DFT results

r2SCAN meta-GGA predicts that Ga2 Ir1 La5 in Pbam has a ΔHf of -0.62 eV/atom. mBEEF gives yttrium substituting for titanium (8-fold site) in D88 pentatitanium trisilicide (1 out of 20) (remark: doubtful: it includes the strain energy of another functional's geometry) an energy of substitution of 2.46 eV. r2SCAN+rVV10 predicts that Cs3 Na1 Np3 S8 in R3̄m has a band center ε_3p − E_VBM of occupied S states of -1.90 eV. rSCAN gives Ga1 Hf1 Ni1 Pd1 in F4̄3m (in the TiPdNiGa lattice) a DOS near EF (about ±0.2 eV) of 0.575 states/eV per atom, an average Fermi velocity of 4.142 10⁵ m/s and a maximum local spin moment of 0.000 μB. r2SCAN meta-GGA predicts that In1 S6 Y3 in Pnnm has a specific heat at constant volume at 298 K of 0.400 J/(g K). r2SCAN+rVV10 gives amorphous La69Hf26Zr5 oxide (remark: a learned potential made the glass; this method failed its lab check; its conductivities tend to be low) a kAF (T = 100 K) of 0.415 W/mK, a kAF (T = 150 K) of 0.548 W/mK, a kAF (T = 200 K) of 0.638 W/mK, a kAF (T = 250 K) of 0.697 W/mK, a kAF (T = 400 K) of 0.784 W/mK and a kAF (T = 500 K) of 0.808 W/mK. HSE06 hybrid DFT predicts that C2 Sc2 Ti1 in C2/c has a DOS near EF (about ±0.2 eV) of 0.199 states/eV per atom. r2SCAN meta-GGA gives the (112) surface plane of lithium orthoplumbate in Cmcm (Li termination above 2 O) a height of occupied surface states above the valence-band maximum (VBM) of 0.85 eV and a half the trace of the surface stress tensor (tensile positive) of 0.2 N/m. r2SCAN+rVV10 gives KGaTe3 in P1 a first-neighbor distance r(Ga–Te) of 2.59 Å and a first-neighbor distance r(K–Te) of 3.55 Å. r2SCAN meta-GGA gives Ca1 Cu3 Sn2 in C2/m a dNN(Cu–Cu) of 2.39 Å, a first-neighbor distance r(Cu–Sn) of 2.54 Å and a first-neighbor distance r(Ca–Cu) of 3.02 Å. HSE06 hybrid DFT gives C1 N3 Zr4 in R3̄m (sheared by +3% between the [0001] and [11̄00] axes) a DOS near EF (about ±0.2 eV) of 0.250 states/eV per atom, an elastic strain energy of 6.441 meV atom⁻¹ and a shear stress σs of 5.685 GPa. GGA-PBEsol predicts that zinc indium selenide in P4̄2m has an incompressibility of 39 GPa. GGA-PBEsol predicts that Sn2 Te3 in R3̄m has a DOS near EF (about ±0.2 eV) of 0.442 states/eV per atom. r2SCAN+rVV10 predicts that NH₄NaPO₃F·H₂O in Pc has an effective hole mass along a direction tilted 12° from the c axis of 13 m₀ and a hole effective mass along b of 37 m₀. r2SCAN with spin–orbit coupling predicts that Co1 Mg1 N1 Rh2 in P4/mmm has a Co orbital magnetic moment (spin quantization axis along c) of 0.080 μB and a N orbital magnetic moment (spin quantization axis along c) of -0.002 μB. GGA-PBEsol gives Au6 Pd1 in R3̄m a mean atomic volume of 16.7 Å³ per atom. r2SCAN meta-GGA predicts that the a-MgO/4H-SiC interface (remark: a learned potential made the glass) has a mass density of the insulator of 2.906 g/cc and an optical permittivity of the dielectric of 2.899. r2SCAN meta-GGA predicts that β-lithium stannate has a Fröhlich binding energy for holes of 442 meV and a Fröhlich binding energy for electrons of 158 meV. r2SCAN meta-GGA gives holmium sesquisulfide in P2₁/m a first-neighbor distance r(Ho–S) of 2.62 Å. r2SCAN+rVV10 predicts that Au1 K5 O2 in Cmcm has a mean atomic volume of 27.8 Å³ per atom. rVV10 predicts that Bi1 S4 Ta1 in P2/m has a ΔHf of -0.76 eV/atom. r2SCAN meta-GGA predicts that K1 O1 Tl1 in C2/m has a mean atomic volume of 23.5 Å³ per atom. Experimentally, it has a volume of 23.41 Å³/atom (diffraction). r2SCAN meta-GGA gives LaYAgZn in P4mm an average Bader volume per La atom of 25.5 Å^3, an average Bader volume per Y atom of 17.4 Å^3, an average Bader volume per Ag atom of 30.1 Å^3 and an average Bader volume per Zn atom of 27.3 Å^3. r2SCAN meta-GGA predicts that Cr3TaS8 in R-3m has a Js of 0.36 T and an electron spin polarisation at εF of 84 %. r2SCAN+rVV10 predicts that SnS in Cmc21 has a me* of 0.27 m₀. Measurements on SnS (orthorhombic, Pnma) find an electron mass of 0.45 m_e (density-of-states). r2SCAN meta-GGA predicts that WFePd4 in P4/mmm has a total magnetic moment per atom of 0.00 μB/atom. r2SCAN meta-GGA predicts that CrCo2Pt3 in Cmmm has a number of 3d electrons per chromium atom in filled states of 4.9, a centroid of the occupied Cr 3d PDOS (EF = 0) of -2.05 eV, a number of 3d electrons per cobalt atom in filled states of 7.6, a centroid of the occupied Co 3d PDOS (EF = 0) of -2.69 eV, a number of 5d electrons per platinum atom in filled states of 9.0 and a centroid of the occupied Pt 5d PDOS (EF = 0) of -3.79 eV. optB88-vdW predicts that CaF2 in Fm-3m has a computed band gap Eg of 7.27 eV. Experimentally, CaF2 (Fm-3m) has an optical gap of 11.11 eV (single crystal, synchrotron normal-incidence reflectance). r2SCAN with HSE06 band edges gives dysprosium substituting for tin in ordered Sn₀.₇₅Ge₀.₂₅O₂ in Immm (Wyckoff site 2a, x = 0, y = 0, z = 0) (remark: further charges may be stable) a zero-phonon transition energy for electron capture by the q = 0 defect of 1.95 eV, a Franck-Condon shift dFC for capture of an electron by a center of charge 0 of 1.12 eV, a mean phonon energy Eph for capture of an electron by the 0 charge state of 52 meV, a lower bound on the Huang–Rhys factor S for electron capture in charge state 0 of 21.4, a configuration-coordinate crossing-point barrier for electron capture by the 0 charge state of 0.15 eV and a PL band maximum ħω_max for radiative capture of a CBM electron in charge state 0 of 0.83 eV. r2SCAN meta-GGA predicts that Ni4PtSn in P6/mmm has a bare intraband plasma frequency ħω_p of 4.85 eV, a position of the lowest plasmon resonance of 14.26 eV, a localized surface plasmon resonance quality factor −ε1/ε2 at 633 nm of 0.33, a solar absorptance of an opaque sample of 35 %, a light transmittance τv of a 10 nm layer of 24 % and a width of the hyperbolic frequency range of 0.00 eV. r2SCAN+U gives Fe1 O6 Sc2 V1 in P1 an elastic shear modulus of 70.4 GPa, a Young's modulus E of 186 GPa, a Poisson's ratio of 0.32, a D_calc of 4.43 g/cc, an inverse volume compressibility of 172 GPa and an AU of 0.17. r2SCAN+rVV10 shifted to the HSE06 gap gives Ba1 Se3 Si1 in P2₁/c a long-wavelength refractive index of 2.18, a high-frequency relative permittivity of 4.75, a refractive index n (λ = 589 nm) of 2.29, a long-wavelength birefringence of 0.126, a birefringence at a wavelength of 589 nm of 0.153 and an Abbe no. of 15.